Simulation summary

Crystal & Space group & Functional & Result & experimental value \\
\hline
GaVI4 & P2/m & HSE06 & sizes of the largest moments within atomic spheres (V) 2.61 μB; sizes of the largest moments within atomic spheres (Ga) 0.28 μB; sizes of the largest moments within atomic spheres (I) 0.12 μB & - \\
Na$_{2}$MnGeO$_{4}$ & Pc & HSE06 & sizes of the largest moments within atomic spheres (Mn) 4.05 μB & - \\
Na$_{2}$CaNbF$_{8}$ & I$\bar{4}$m2 & HSE06 & sizes of the largest moments within atomic spheres (Nb) 0.57 μB & - \\
manganese(II) orthovanadate & I$\bar{4}$ & HSE06 & sizes of the largest moments within atomic spheres (Mn) 4.29 μB & Mn3V2O8 (Cmce): ordered moment = 3.9 μB (for Mn, 3.04 K, neutron powder diffraction) \\
SrLaTi$_{2}$O$_{6}$ & I$\bar{4}$2m & HSE06 & sizes of the largest moments within atomic spheres (Ti) 0.34 μB & - \\
Cu$_{3}$MgV$_{4}$O$_{14}$ & P1 & HSE06 & sizes of the largest moments within atomic spheres (Cu) 0.76 μB & - \\
NaBaFeAmO$_{6}$ & F$\bar{4}$3m & HSE06 & sizes of the largest moments within atomic spheres (Fe) 3.85 μB; sizes of the largest moments within atomic spheres (Am) 3.68 μB; sizes of the largest moments within atomic spheres (O) 0.12 μB & - \\
Ga$_{2}$SbS$_{4}$ & I4/m & HSE06 & sizes of the largest moments within atomic spheres (Sb) 0.37 μB & - \\
RbKRhF$_{6}$ & P3m1 & HSE06 & sizes of the largest moments within atomic spheres (Rh) 0.63 μB & - \\
Cu$_{2}$CoB$_{2}$O$_{6}$ & P2$_{1}$/c & HSE06 & sizes of the largest moments within atomic spheres (Co) 2.63 μB; sizes of the largest moments within atomic spheres (Cu) 0.75 μB; sizes of the largest moments within atomic spheres (O) 0.24 μB & - \\
Li$_{2}$Cr(PO$_{4}$)$_{2}$ & Cc & HSE06 & sizes of the largest moments within atomic spheres (Cr) 1.71 μB & - \\